According to DFT (PBEsol), the (001) VYbO3 surface (space group Pnma, orthorhombic) (5.2 Å film) has a net magnetization of 0.20 μB/atom.
According to r²SCAN with the gap of VASP's r²SCAN+rVV10, with independent particles, Cu2LiO2 (space group Pnma, orthorhombic) (gap: own, wavelength: 365, period: 100, width: 30, height: 150) has a 365 nm refractive index (RI) of the film of 2.50 and a film extinction coefficient at 365 nm of 1.17.
At the r²SCANh level, iseite (Mo3Mn2O8) shows a spin magnetic moment μ_S on the manganese atom of 4.16 μ_B and a spin magnetic moment μ_S on the molybdenum atom of 0.00 μ_B. Experiment gives it an ordered moment of 4.3 μB (for Mn, 4.2 K, neutron powder diffraction).
At the r²SCAN+rVV10 level, P63/mcm Ti5Si3(10-10) on P2/c ScNbO4(110) shows a shortest nearest-neighbor distance across the interface of 1.93 Å and a dipole-induced potential shift at the interface of 0.234 eV.
According to r2SCAN meta-GGA, Cu4Rh2La (space group I4/mmm, tetragonal) has a Curie point T_c of 267 K, a mean-field estimate of the ordering temperature of 528 K, a Weiss constant θ of 528 K and a magnon energy bandwidth of 870 meV.
According to DFT (PBEsol), Sn4La3 (space group Cmcm, orthorhombic) has a net magnetization of 0.00 μB/atom.
According to r2SCAN meta-GGA, BiSrO2Cl (space group Cmcm, orthorhombic) (at 600 K) has a 50% quantile of the κ_L-weighted phonon frequency distribution of 58 cm^-1 and a 90% quantile of the κ_L-weighted phonon frequency distribution of 401 cm^-1.
According to r²SCAN with hybrid band edges, amorphous Sc2Ti2O7 on 4H-SiC (remark: a learned potential made the glass) has a valence-edge offset (barrier for holes) of 2.153 eV.
According to PBE0, the C_O–C_O center in monoclinic gallium(III) oxide has a pairing energy for C_O^0 + C_O^+ -> (C_O-C_O)^+ (energy cost of separating the pair) of 3.22 eV, a pairing energy for C_O^- + C_O^0 -> (C_O-C_O)^- (energy cost of separating the pair) of 2.95 eV and a pairing energy for C_O^- + C_O^- -> (C_O-C_O)^2- (energy cost of separating the pair) of 3.15 eV.
According to r2SCAN meta-GGA, Al3Zr2 (space group Fdd2, orthorhombic) has a phonon energy at which the cumulative resistivity at 77 K reaches 50% of its total of 16 meV.
According to HSE06 hybrid DFT, the V_B defect in cubic boron nitride has a net spin moment at charge 0 of 3 μ_B, a net spin moment at charge -1 of 2 μ_B and a net spin moment at charge -2 of 1 μ_B.
According to r²SCAN+rVV10, H3SBF4 (space group P-1, triclinic) has an E above hull of 0.0 meV per atom, a cohesive energy E_c of 4.03 eV/atom and a volumetric mass density of 2.11 g/cm³.
According to r2SCAN meta-GGA, Ba2PtSn (space group P21/m) has an avg. Bader vol. (Ba) of 31.6 Å^3, an avg. Bader vol. (Pt) of 37.8 Å^3 and an avg. Bader vol. (Sn) of 40.9 Å^3.
At the HSE06 hybrid DFT level, the (011) surface of NaCa2IO6 (space group P21/c) (ending in half a plane of Na over O, from the bulk band edges) shows a surface electron affinity (EA) of 1.22 eV.
According to DFT (PBEsol), CsK2Pd4Sn2 (space group Fmm2) has a calculated electronic band gap of 0.00 eV.
According to r2SCAN meta-GGA, GaTa3B2 (space group P6_3/mmc, hexagonal) has a Ta 5d partial density of states at the Fermi level per eV per Ta atom of 0.43, a Ga 4s partial density of states at the Fermi level per eV per Ga atom of 0.013, a Ga 4p partial density of states at the Fermi level per eV per Ga atom of 0.087 and a B 2p partial density of states at the Fermi level per eV per B atom of 0.054.
According to r²SCAN shifted to the HSE06 gap, Au4Rb3Fr (space group R-3m, rhombohedral) has a calculated onset–gap separation (E_onset − E_gap) of 1.35 eV, a direct absorption edge (α = 10 μm⁻¹) of 2.11 eV, an α_dir(589 nm) of 9.8 per μm and a theoretical maximum power conversion efficiency of a 0.5 μm thick solar cell from direct absorption of 3.9 %.
At the HSE06 hybrid DFT level, lead(II) iodide (PbI2) (space group P6_3mc, hexagonal) shows a calculated 1L band gap of 3.30 eV.
At the r2SCAN meta-GGA level, ordered AgGa0.5Al0.5O2 (space group P-3m1, trigonal) (at 600 K) shows a median mean free path of heat-carrying phonons of 16 nm, a median group velocity of heat-carrying phonons of 4.0 km s⁻¹ and a median τ of heat-carrying phonons of 4.2 ps.
At the PET-OMAD-S+D3(BJ) (machine-learned potential) level, ordered Bi2S0.5Se0.5Te2 (space group Pm, monoclinic) shows a ΔE_f of -0.28 eV/atom.
At the r²SCAN+rVV10 level, Er2TbNa3Te6 (space group C2/m, monoclinic) shows an energy spacing of the two uppermost valence bands of 0.00 eV.
At the r²SCAN+U+rVV10 level, Ba4ZnScOsMoO12 (space group Pmmn) shows a volumetric mass density of 7.08 g/cm³ and a decomposition energy (negative if stable) of 6 meV per atom.
At the r²SCAN+SOC level, the (110) CuTa5 surface (space group C2/m, monoclinic) (9.6 Å film) (remark: doubtful: it includes the strain energy of another functional's geometry) shows a surface energy per unit area of 2.86 J/m^2.
At the r2SCAN meta-GGA level, Co2O5P (space group C2/c, monoclinic) shows a G of 77 GPa and a modulus of elasticity in tension of 199 GPa.